Compound; Symmetry; Case; Functional; Remark; Electron effective mass [electron masses]; experiment
HgRbSeBr; C222_1; -; r2SCAN+rVV10; -; 0.46; -
Li4Ca3Si2N6; C2/m; -; r2SCAN; -; 0.72; -
AlGaInP3; P3m1; +1.6% uniaxial strain along [0001]; PBEsol; -; 0.11; -
ordered Cd0.5Zn0.5Te; P3m1; on the lattice of HgZnTe2; PBEsol; -; 0.07; -
CuAlSi2As4; Pc; -; r2SCAN; -; 0.37; -
BaAg2S2; I4/mmm; -; PBEsol; -; 0.18; -
zincblende CdSe; -; +0.8% biaxial strain in the (111) plane; rSCAN; -; 0.09; CdSe (F-43m): electron mass = 0.119 m_e (film, doped, 10.5 nm, 4.2 K, cyclotron resonance)
Cd4CsAs2I3; P-4m2; carriers: electrons; HSE06 with spin-orbit coupling where it matters; -; 0.17; -
Mg2CaSb2; P-3m1; at 3 GPa; PBEsol+D3; -; 0.30; -
AuCs3Te; P6_3/mmc; -; r2SCAN; -; 0.59; -
CaSrGe; Pnma; -; r2SCAN+rVV10; -; 0.28; -
wurtzite Si0.5Ge0.5; -; -2.4% biaxial strain in the (0001) plane; r2SCAN; -; 0.26; -
hexagonal Na3Sb; -; -; BLYP+D3(BJ); -; 0.10; -
TiSrN2; P4/nmm; -; r2SCAN; -; 0.34; -
InBiCs2Br6; I4/m; -; r2SCAN+rVV10; -; 0.21; -
InSc2N3; I4/mmm; -0.75% biaxial strain in the (001) plane; r2SCAN+rVV10; -; 0.32; -
Al2InAs3; P3m1; -; PBEsol+D3(BJ); -; 0.07; -
rock-salt CaS; Fm-3m; -0.75% biaxial strain in the (001) plane; GLLB-SC; doubtful; 0.43; -
CaC2; I4/mmm; -; SCAN; -; 0.45; -
corundum-type In2O3; -; -1.6% biaxial strain in the (0001) plane; PBE+D3; -; 0.16; unstrained In2O3 (cubic, Ia-3): electron mass = 0.3 m_e
corundum-type Ga2O3; -; -; PBE+D3; -; 0.23; Ga2O3 (alpha (corundum, rhombohedral), R-3c): electron mass = 0.316 m_e (film, along c, infrared ellipsometry)
spinel Al2ZnSe4; -; -; r2SCAN; -; 0.36; -
ordered Sn0.5Si0.5O2; C222_1; -; optB88-vdW; -; 0.55; -
frankdicksonite (BaF2); -; -; MS2; -; 0.50; -
cassiterite (SnO2); -; +2.25% biaxial strain in the (001) plane, other dimensions held; PBE; doubtful: the gap is so narrow that the bands may be inverted; 0.14; unstrained SnO2 (P42/mnm): electron mass = 0.3 m_e (density-of-states)
LiI; Fm-3m; -; PBEsol; doubtful; 0.57; -
α-Li2O; -; -; PBEsol; -; 0.51; -
ordered Ge0.5Si0.5O2; Cmmm; at 6 GPa; r2SCAN; -; 0.38; -
Al2InBN4; P-42m; -2% uniaxial strain along [001]; PBEsol; -; 0.27; -
SnCsI2Cl; Pnma; -; r2SCAN+rVV10; -; 0.71; -
half-Heusler TiNiGe; F-43m; at 12 GPa; r2SCAN; -; 0.89; -
SnY2SiO7; Cm; -; PBEsol; -; 0.51; -